Computed values

H2Rh (P63mc, #186); linear response in PBEsol; electron-phonon coupling λ 0.36
Tl2S (P-3m1); r²SCAN; net moment 0.00 μB per atom
elpasolite F6NaRb2Y (Fm-3m, #225); r²SCAN; centre of the filled Rb p states -6.92 eV
CsPb3 (Fm-3m); r²SCAN; energy of formation -0.18 eV per atom
alpha-MgH2 (P42/mnm), +1% uniaxial strain along [110]; PBE0; calculated smallest direct gap 6.473 eV
DyHgSn (P-62m, #189); r²SCAN; density 10.55 g/cm³; energy above competing phases 109 meV/atom; states at Fermi level 0.66 per eV per atom
GeC (R-3m), +1% uniaxial strain along [1-100]; GGA-PBEsol; hole mass (harmonic mean over directions) 0.302 m_e; energy relative to the unstrained cell 1.182 meV/atom; uniaxial stress, positive in tension 3.559 GPa
ordered Al0.5Ga0.5Sb (P-4m2, #115); PET-OMAD-S (machine-learned potential); volume 28.8 Å³ per atom
BeCl3Rb (P31, #144); r2SCAN+rVV10; net moment 0.00 μB per atom
AsCNb2 MAX phase, +2.4% biaxial strain in the (0001) plane; LDA+SOC; density of states within about 0.2 eV of the Fermi level 0.339 states/eV per atom
wurtzite OZn, (10-10) face, 11.2 Å film; PBE+D3(BJ); surface electron affinity 4.83 eV [observed: surface electron affinity 4.6 eV ((10-10) face)]
Bi2CsS4Tl (Pm, #6); HSE; calculated band gap 1.71 eV
TaW5 (P2/m, #10), (100) face, 5.5 Å film; optB88-vdW (remark: doubtful: it includes the strain energy of another functional's geometry); surface energy 3.88 J/m²
CdFe2O6Si (P-1, #2); GGA-PBE; density 4.50 g/cm³; energy above competing phases 40 meV/atom; cohesive energy 5.04 eV/atom
C2NNbTi2 (I4mm, #107); GGA-PBEsol; energy of formation -1.16 eV per atom
BaLaLiO6W (I-4, #82); HSE; net moment 0.00 μB per atom
alpha-N4Si3; LDA; mean electron mass 0.69 electron masses [observed: N4Si3 (amorphous): electron mass 0.5 m_e (film, approximate value)]
HTe4Zr5 (I4/m, #87); r²SCAN; spin polarisation of the current, negative for the minority spin 0.0 %; lowest plasma frequency of any direction 2.28 eV; highest plasma frequency in r2SCAN 2.82 eV; resistivity times mean free path 33.0 10⁻¹⁶ Ω m²; resistivity times mean free path, along the best axis 24.7 10⁻¹⁶ Ω m²; resistivity times mean free path, along the worst axis 39.7 10⁻¹⁶ Ω m²
C2Hg3N2S2 (C2/m, #12); HSE; calculated band gap 2.48 eV
ordered TlTe0.5S1.5 (Pnma, #62); r2SCAN, of the electrons alone, at long wavelengths; birefringence 0.164; refractive index 2.669
Ge2Sb2Te5 (P3m1, #156); r2SCAN+rVV10; density 6.31 g/cm³; energy above competing phases 9 meV/atom; cohesive energy 3.00 eV/atom; states at Fermi level 0.00 per eV per atom [observed: Ge2Sb2Te5 (phase not stated): density 6.15 g/cm³ (approximate)]
AgCuRhRu (F-43m, #216), on the lattice of RuRhAgAl; LDA; density of states within about 0.2 eV of the Fermi level 1.712 states/eV per atom; mean Fermi velocity 2.116 10⁵ m/s; largest spin moment on one atom 0.000 μB
Nb6GeAs (Pm-3); r²SCAN; net moment 0.00 μB per atom
AsSnYb (P4/nmm, #129); GGA-PBEsol; net moment 0.00 μB per atom